Calculated properties

Q: What does r2SCAN with HSE06 band edges give for N incorporated on the S sublattice (N_S) in Ag10Si3S11 in P-1, no. 2 (crystallographic site 2i, (x, y, z) = (0.48, 0.4, 0.43))?
A: The unpaired-electron count n_unp at a net charge of 0 is 1 and the unpaired-electron count n_unp at a net charge of -1 is 0.00.

Task: estimate the HSE06 result for CdHgS2 in C2 (+1.2% biaxial strain in the (010) plane).
Answer: calculated direct band gap 1.680 eV

Task: estimate the r2SCAN result for CaAgF4 in I4/mcm, no. 140.
Answer: Ag-projected mean phonon frequency 151 cm^-1, Ca-projected mean phonon frequency 221 cm^-1 and F-projected mean phonon frequency 268 cm^-1

Task: estimate the r2SCAN result for FeCo3B4 in Pm, no. 6 (remark: the magnetic order is undecided).
Answer: total magnetic moment per atom 0.1 Bohr magnetons per atom

Q: What does the free ion's multiplets give for U4Os7Si6 in Im-3m?
A: The effective magnetic moment of the free f ion at 300 K is 3.7 μB.

Q: What does r2SCAN+U shifted to the HSE06 gap give for Rb3UI2Cl6 in C2/m, no. 12?
A: The calculated energy difference ΔE (absorption onset minus band gap) is 0.04 eV, the direct-transition absorption onset at α = 10 × 10⁴ cm⁻¹ is 1.83 eV, the absorption coefficient at 589 nm from direct transitions is 13 per μm and the ideal PCE at 0.5 μm absorber thickness (direct transitions only) is 26.4 %.

Q: What does r2SCAN+rVV10 with HSE06 band edges give for F incorporated on the Se sublattice (F_Se) in SiSe2 in P21/c, no. 14 (Wyckoff position 4e (0.28, 0.03, 0.62), at the chemical potential limit most favorable to the defect)?
A: The defect formation enthalpy with the Fermi energy at midgap is 1.51 eV.

Q: What does r2SCAN+U give for VOF2 in C2, no. 5?
A: The linear pressure coefficient of Eg is -19.1 meV/GPa, the calculated band gap volume deformation potential is 0.49 eV, the calculated V(∂Eg^dir/∂V) is 0.36 eV, the slope of ln(magnetic moment) vs. ln(volume) is 0.08 and the bulk modulus under hydrostatic loading is 25.6 GPa.

Task: estimate the r2SCAN+rVV10 result for Tl2O in R-3m, no. 166.
Answer: percent change in lattice parameter a per 1% change in volume 0.20 and axial strain εc (%) at a volume strain of 1% 0.61

Q: What does HSE06 give for KMg2MoF8 in C2/m, no. 12?
A: The calculated energy band gap is 4.4 eV.

Experiment gives BaSe3 (P-421m) a thermal conductivity of 1.07 W/(m K) (polycrystal, 295 K, total thermal conductivity of a semiconductor).
Task: estimate the PBEsol result for BaSe3 in P-421m, no. 113.
Answer: wavenumber of the lowest-lying optical phonon at the Brillouin zone centre (negative if imaginary) 59.25 cm^-1, average lattice thermal conductivity at 300 K 1.142 W/mK, lattice thermal conductivity perpendicular to the c axis at 300 K 1.138 W/mK, κL,c(300 K) 1.151 W/mK and lattice thermal conductivity (κxx + κyy + κzz)/3 at 300 K with one isotope per element 1.150 W/mK

Experiment gives InBO3 (calcite type, R-3c) a band gap of 5.3 eV (powder).
Task: estimate the HSE06 result for InBO3 in P-31c, no. 163.
Answer: calculated energy band gap 4.6 eV

Q: What does r2SCAN+rVV10 give for Cu2CdGeTe3S in Cm, no. 8?
A: The electron m* (∥ b) is 0.21 m₀, the electron m* at 22° relative to the a axis is 0.21 m₀ and the effective mass of electrons at an angle of 22° to the normal of the ab plane is 0.30 m₀.

Q: What does r2SCAN give for epsilon-Ag2V4O11 in C2/m?
A: The E_form is -2.1 eV/atom.

Task: estimate the r2SCAN result for CaMg2Au in Cmcm, no. 63.
Answer: average partial charge on calcium by Bader partitioning 1.34 e, average partial charge on magnesium by Bader partitioning 0.97 e and average partial charge on gold by Bader partitioning -3.28 e

Q: What does PBEsol give for Zr4Si4Te2SeS in Imm2, no. 44?
A: The density is 5.989 g cm⁻³ and the avg. NN distance rNN is 2.681 Å.

Task: estimate the r2SCAN+rVV10 result for the (101) surface of Ga2Al2GeSb2Te in P21212.
Answer: surface energy γ 0.7 J m⁻²

Task: estimate the r2SCAN shifted to the HSE06 gap result for RaGa2O4 in P6322, no. 182.
Answer: direct-transition absorption onset at α = 1 × 10⁴ cm⁻¹ 4.65 eV, calculated energy difference ΔE (absorption onset minus band gap) 0.07 eV, direct-transition absorption onset at α = 10 × 10⁴ cm⁻¹ 5.38 eV, absorption coefficient at 589 nm from direct transitions 0.00 per μm and ideal PCE at 0.5 μm absorber thickness (direct transitions only) 0.0 %

Q: What does r2SCAN give for Mn3Co4As in I4/mmm, no. 139?
A: The C11 is 368 GPa, the C12 is 94.0 GPa, the C13 is 153 GPa, the C33 is 302 GPa, the C44 is 143 GPa and the C66 is 77.8 GPa.

Task: estimate the r2SCAN result for Mg11As4Se5 in C2/m, no. 12.
Answer: total magnetic moment per atom 0.0 Bohr magnetons per atom

Task: estimate the r2SCAN result for Zr3Ni5 in P4/mmm, no. 123.
Answer: avg. Bader vol. (Zr) 13.5 Å3 and avg. Bader vol. (Ni) 15.6 Å3

Q: What does r2SCAN+rVV10 shifted to the HSE06 gap give for CON6 in Pnma?
A: The refractive index n along [100] at λ = 589 nm is 1.97, the refractive index nb at 589 nm is 1.41 and the n (E ∥ c, λ = 589 nm) is 2.18.

Task: estimate the r2SCAN result for NiPtAu2Sn6 in P21/c, no. 14.
Answer: Ni 3d PDOS per atom integrated over occupied states 8.9, occupied Ni 3d band center relative to the Fermi level -2.17 eV, Pt 5d PDOS per atom integrated over occupied states 9.0, occupied Pt 5d band center relative to the Fermi level -3.75 eV, Au 5d PDOS per atom integrated over occupied states 9.6 and occupied Au 5d band center relative to the Fermi level -5.08 eV

Q: What does r2SCAN give for Ac2SeSBr2 in P-4m2?
A: The static relative permittivity is 13.